Within PBEsol, tetragonal TaW5Mo4 (P4/mmm) (biaxially strained by -1.5% in the (001) plane) is found to have a V/N of 15.4 Å³ per atom.
tetragonal Ru2PtGa4 (I4/mmm) was studied in HISS+SOC, where its V/N equals 14.9 Å³ per atom.
Within r2SCAN, monoclinic Sc3AsTe2 (C2/m) is found to have a V/N of 23.8 Å³ per atom.
Within LDA, tetragonal NbAs (I4_1md) is found to have a V/N of 16.8 Å³ per atom. In the lab, it shows a volume of 17.39 Å³/atom (diffraction).